Calculated properties

HSE06 run on orthorhombic AlGeS (Cmcm) finished: calculated direct gap Eg^dir = 0.90 eV
r2SCAN run on monoclinic Ac2AgSbO6 (C2/m) finished: calculated direct gap Eg^dir = 1.78 eV, calculated electronic band gap Eg with SOC included = 1.74 eV
HSE06 run on triclinic (H3O)ReO4 (P-1) finished: calculated direct gap Eg^dir = 5.62 eV, calculated electronic band gap Eg with SOC included = 5.57 eV, calculated direct band gap with SOC = 5.59 eV
optB86b-vdW run on cubic Er2CdS4 (Fd-3m) (remark: 4f levels left out) finished: calculated direct gap Eg^dir = 1.08 eV [measured: optical gap 1.8 eV (spinel, approximate, optical absorption)]
HSE06 run on Pd2OF3 (Pm) finished: calculated direct gap Eg^dir = 1.22 eV
r²SCAN+U run on monoclinic CuCrF5 (C2/c) finished: calculated direct gap Eg^dir = 0.87 eV
r2SCAN run on monoclinic Na2TeO4 (P21/c) finished: calculated direct gap Eg^dir = 2.82 eV, calculated electronic band gap Eg with SOC included = 2.77 eV
HSE06 run on tetragonal MgGaAlTe4 (I-4) finished: calculated direct gap Eg^dir = 2.74 eV, calculated electronic band gap Eg with SOC included = 1.97 eV, calculated direct band gap with SOC = 2.45 eV
r²SCAN+rVV10 run on monoclinic C8H10N4Se2 (C2/c) finished: calculated direct gap Eg^dir = 2.24 eV
HSE06 run on RbPuF6 (R-3) finished: calculated direct gap Eg^dir = 3.78 eV
HSE06 run on monoclinic TlHgInF2 (P21/m) finished: calculated direct gap Eg^dir = 0.78 eV, calculated electronic band gap Eg with SOC included = 0.11 eV, calculated direct band gap with SOC = 0.73 eV
r²SCAN+rVV10 run on tetragonal K2PdBr4 (P4/mmm) finished: calculated direct gap Eg^dir = 1.37 eV [measured: optical gap 1.82 eV (single crystal, 8 K, optical absorption)]
HSE06 run on monoclinic CsUBS4 (P21/m) finished: calculated direct gap Eg^dir = 2.12 eV
HSE06 run on Sr2NbWN5 (Cmc21) finished: calculated direct gap Eg^dir = 3.15 eV, calculated electronic band gap Eg with SOC included = 2.99 eV, calculated direct band gap with SOC = 3.14 eV
PBE0 run on rhombohedral SrAcGaTiO6 (R3), non-spin-polarized finished: calculated direct gap Eg^dir = 5.71 eV, volumetric mass density = 7.30 g/cm3
HSE06 run on tetragonal ordered Mg0.5Zn0.5Po (I-42d) finished: calculated direct gap Eg^dir = 1.19 eV, calculated electronic band gap Eg with SOC included = 0.35 eV, calculated direct band gap with SOC = 0.35 eV
HSE06 run on PdF2-type NiF2 finished: calculated direct gap Eg^dir = 5.94 eV [measured: NiF2 (P42/mnm): band gap 9.0 eV]
HSE06 run on tetragonal Yb4As2O (I4/mmm) finished: calculated direct gap Eg^dir = 0.57 eV, calculated electronic band gap Eg with SOC included = 0.00 eV
r2SCAN run on orthorhombic SiO2 (Cmc21) finished: calculated direct gap Eg^dir = 6.48 eV [measured: SiO2 (P42/mnm): optical gap 8.75 eV (single crystal, 290 K, optical absorption threshold)]
r²SCAN+rVV10 run on alpha-metaboric acid (H3B3O6) finished: calculated direct gap Eg^dir = 6.92 eV
HSE06 run on monoclinic Ag6Al5Si6BO24 (P2) finished: calculated direct gap Eg^dir = 3.85 eV, calculated electronic band gap Eg with SOC included = 3.80 eV, volumetric mass density = 3.05 g/cm3, formation energy ΔEcp relative to the most competing phases = 39 meV atom⁻¹
r2SCAN run on monoclinic Mg6SeS5 (C2/m) finished: calculated direct gap Eg^dir = 3.33 eV
HSE06 run on KFeCr2O8 (P-3) finished: calculated direct gap Eg^dir = 3.32 eV
HSE06 run on monoclinic K2(BF4)F2 (Cm) finished: calculated direct gap Eg^dir = 4.69 eV
HSE06 run on PtGeO4 (Cmmm) finished: calculated direct gap Eg^dir = 1.25 eV
HSE06 run on monoclinic Ba3TiNb4O15 (Pc) finished: calculated direct gap Eg^dir = 4.18 eV, calculated electronic band gap Eg with SOC included = 3.70 eV
r2SCAN run on orthorhombic YNbON2 (Pmc21) finished: calculated direct gap Eg^dir = 1.81 eV
GW (G₀W₀@r²SCAN) run on tetragonal YZnAsO (P4/nmm) finished: calculated direct gap Eg^dir = 2.09 eV, VBM quasiparticle weight Z = 0.78, Z_CBM = 0.80, calculated electronic band gap Eg with SOC included = 2.00 eV, calculated direct band gap with SOC = 2.00 eV [measured: band gap 1.9 eV (optical)]
r²SCAN+rVV10 run on β-Tl2TeO3 finished: calculated direct gap Eg^dir = 2.61 eV, calculated electronic band gap Eg with SOC included = 2.50 eV
HSE06 run on Co(C10H8N2)(C2O4) (C2) finished: calculated direct gap Eg^dir = 3.14 eV
HSE06 run on hexagonal NdPO4 (remark: 4f levels left out) finished: calculated direct gap Eg^dir = 7.03 eV
r2SCAN run on trigonal Na3H2F (P-3m1) finished: calculated direct gap Eg^dir = 5.40 eV